DFT results

At the MACE-MPA-0 (machine-learned potential) level, Ge4 Sn1 in C2/m shows a formation energy of 0.0 eV per atom. At the r2SCAN level, Sc_i^{0} in Al1 C1 O1 Sc1 in P63mc (32-atom cell) (remark: doubtful: the moment doesn't fit the electron count, so bands are partly filled on this k-mesh) shows a total magnetization of the cell of 1.172 Bohr magnetons and a largest single-site spin moment (m_max) of 0.430 Bohr magnetons. According to PBEsol, Ag2 Cl5 K1 Na2 in I4/mmm has a computed Eg of 1.7 eV. At the r2SCAN level, Br2 Cs1 In1 in Amm2 shows a formation energy of -1.4 eV per atom. In the lab, MnAlGe (P4/nmm) shows a density of 5.65 g/cm³ (tetragonal). At the PBEsol level, Cu2Sb-type manganese aluminum germanide shows a calculated density of 5.95 g cm⁻³ and an electronic density of states at the Fermi level N(EF) of 0.60 per eV per atom. At the PBE level, LiBaF3 in Pm-3m shows a formation energy of -3.5 eV per atom. According to LDA, the Cd1 Pb1 S1 Se1 (11-20) surface in R3m (6.0 Å film) has a CBM depth below vacuum of 3.9 eV. At the r2SCAN level, C2 Lu1 Re2 in Cmcm shows a net magnetization of 0.0 μB/atom. Experiment gives unstrained ZnS (P63mc) an electron mass of 0.28 m_e (experimental value quoted from Madelung's 1992 compilation). At the PBEsol+D3(BJ) level, wurtzite zinc(II) sulfide in P63mc (+2% biaxial strain in the (0001) plane) shows a CBM effective mass of 0.17 m₀. When HgCN2 (phase not stated) is measured, the formation enthalpy is 276 kJ/mol (298 K). At the r²SCAN+D4 level, mercuric cyanamide in P21/c shows a formation energy of 0.4 eV per atom. According to r2SCAN, Ac1 Na1 Rh4 in F-43m has a net magnetization of 0.0 μB/atom. At the r²SCAN+D4 level, Br2 Cl2 O3 S2 in P1 shows a computed Eg of 3.0 eV. According to r²SCANh, Cd1 Mg1 S2 in Pmc21 has a mean atomic volume of 24 Å3/atom. At the r²SCAN+D4 level, La2GeBr2 in R-3m shows a mean atomic volume of 34 Å3/atom. According to r²SCAN+rVV10, Pb1 Se2 Tl2 in P-3m1 has a net magnetization of 0.0 μB/atom. According to r²SCAN+rVV10, Cl8 O4 W3 in P1 has a calculated density of 4.50 g cm⁻³, an energy above the convex hull of competing phases of 16 meV per atom and a cohesive energy of 4.71 eV per atom.